Calculated properties

formula  symmetry  case  functional  result  experiment
ZnWO2Cl4  I-4m2  -  r2SCAN+D4  magnetic moment 0.00 μB/atom  -
Al(OH)3  R3c  no spin  r2SCAN+rVV10  volume 6.8 Å³/atom  Al(OH)3 (P21/c): volume = 7.64 Å³/atom (diffraction)
Cs2AgScBr6  Fm-3m  -  r2SCAN+rVV10  calculated band gap 3.18 eV  -
InGa2As3  Imm2  (010)-oriented surface, 12.5 Å film  SCAN  surface electron affinity 4.11 eV  -
U2AsN2  P-3m1  -  DFT (r2SCAN)  bulk modulus 132 GPa  -
half-Heusler YNiSb  -  at 4.5 GPa  DFT-PBEsol  lowest optical phonon at the zone centre (negative if imaginary) 187.6 cm⁻¹; mean electronic relative permittivity 17.86; mean lattice thermal conductivity at 300 K 12.08 W/(m K); mean lattice thermal conductivity at 300 K with a single isotope of each element 12.46 W/(m K); long-wavelength refractive index (mean over directions) 4.226; birefringence (extraordinary less ordinary index) 0.000  YNiSb (F-43m) at ambient pressure: thermal conductivity = 2.3 W/(m K) (300 K, lattice part)
TlSrLuO4  Pnma  -  r2SCAN+rVV10  volume 14.0 Å³/atom  -
chalcopyrite LiInTe2  -  -  GLLB-SC  calculated smallest direct gap 2.623 eV  band gap = 1.46 eV (chalcopyrite)
KFeO2  P3221  -  r2SCAN+U  magnetic moment 0.00 μB/atom  -
CaCu4P2  P42/mnm  -  HSEsol  magnetic moment 0.00 μB/atom  -
YGe2  I41/amd  -  DFT (r2SCAN)  formation energy -0.57 eV/atom  -
WMoSi  F-43m  -  RPBE  calculated band gap 0.00 eV  -
Na3IrCl6  P-31c  -  DFT (r2SCAN)  magnetic moment 0.00 μB/atom  -
NaLiBeI4  I-4  -  r2SCAN+rVV10  magnetic moment 0.00 μB/atom  -
ZrPd5Ga2  I4/mmm  -  DFT (r2SCAN)  density 10.41 g/cm³; energy above competing phases 24 meV/atom; cohesive energy 4.71 eV/atom; states at Fermi level 0.31 per eV per atom  -
Rb3Cl2F5  P-3m1  -  DFT (r2SCAN)  density 2.82 g/cm³; cohesive energy 2.93 eV/atom  -